When Cu3SbS3 (I-43m) is measured, the volume is 19.51 Å³/atom (diffraction).
Task: estimate the HSE06+D3 result for Cu$_{3}$SbS$_{3}$ [Pnma].
Answer: atomic volume 17.3 Å3/atom

Q: What does r²SCAN + SOC give for AlGeTe$_{3}$ [P-31m] (remark: The undoped crystal's own electrons and holes change the coefficient by 10 μV/K or more up to 10¹⁸ per cm³ at 900 K, and the second set's often at heavier doping and lower temperature too. Those values hang on the gap, and on giving electrons and holes the same relaxation time. r2SCAN usually makes a gap too narrow. HSE06 gives these bands a gap of 1.39 eV)?
A: The undoped a-axis Seebeck coefficient at 600 K is -2 μV/K, the undoped a-axis Seebeck coefficient at 900 K is -162 μV/K, the intrinsic Seebeck coefficient along the c axis at 600 K is -511 μV/K and the intrinsic Seebeck coefficient along the c axis at 900 K is -155 μV/K.

Task: estimate the PET-OMat-S+D3(BJ) (machine-learned potential) result for SrCa$_{2}$Sb$_{2}$ [P-3m1].
Answer: atomic volume 35.0 Å3/atom

Task: estimate the HSE06 result for N on O's site next to interstitial H in anatase TiO2 [I41/amd].
Answer: net spin moment at charge 0 0 μB

Q: What does r2SCAN give for Ti$_{5}$Au$_{2}$Si$_{2}$ [Cmce]?
A: The ħω_p is 1.84 eV, the v$_{F}$,rms is 1.73 ×10⁵ m/s, the figure of merit ρ$_{0λ}$ is 27.5 ×10⁻¹⁶ Ω m², the ω$_{p}$,min is 1.24 eV, the maximum Drude plasma frequency is 2.22 eV and the ρ × λ (best axis) is 20.7 ×10⁻¹⁶ Ω m².

Task: estimate the r²SCAN+rVV10 result for the (101) surface of Sr2Pd3Bi5 [Ibam].
Answer: γ$_{surf}$ 0.53 J m-2

Q: What does PET-MAD-S 1.6 (machine-learned potential) give for BaScLiSSe$_{2}$ [Cmcm] (+2% (100) biaxial strain)?
A: The strain energy per atom is 5.955 meV atom⁻¹ and the average of the two in-plane principal stresses (tension taken as positive) is 1.995 GPa.

Q: What does mTASK give for NaBiTe$_{2}$ [R3m]?
A: The electron effective mass m* is 0.23 m_0.

Q: What does LDA give for PbSe$_{2}$ (lead diselenide) [I4/mcm] (+1.5% biaxial (001) strain at constant perpendicular cell length) (remark: without LO-TO splitting)?
A: The highest-frequency Γ mode without LO–TO splitting is 255 1/cm.

Task: estimate the r2SCAN result for the v$_{V}^{0}$ defect in Ca$_{2}$V$_{2}$O$_{7}$ (calcium pyrovanadate) [P-1] (V-rich chemical potentials, position 2i, (x, y, z) = (0.22, 0.95, 0.34)).
Answer: defect formation enthalpy ΔH$_{f}$ 11.45 eV

Task: estimate the r²SCAN with HSE06 band edges result for the Si$_{As}$ defect in chalcopyrite BeSiAs$_{2}$ [I-42d] (growth conditions most conducive to defect formation).
Answer: defect formation energy of the 0 charge state for E$_{F}$ at the valence band edge 1.48 eV and defect formation energy of the -1 charge state for E$_{F}$ at the valence band edge 1.72 eV

Task: estimate the r2SCAN result for Ta$_{8}$V$_{3}$CrIr$_{4}$ [Pm-3m].
Answer: atomic volume 15.7 Å3/atom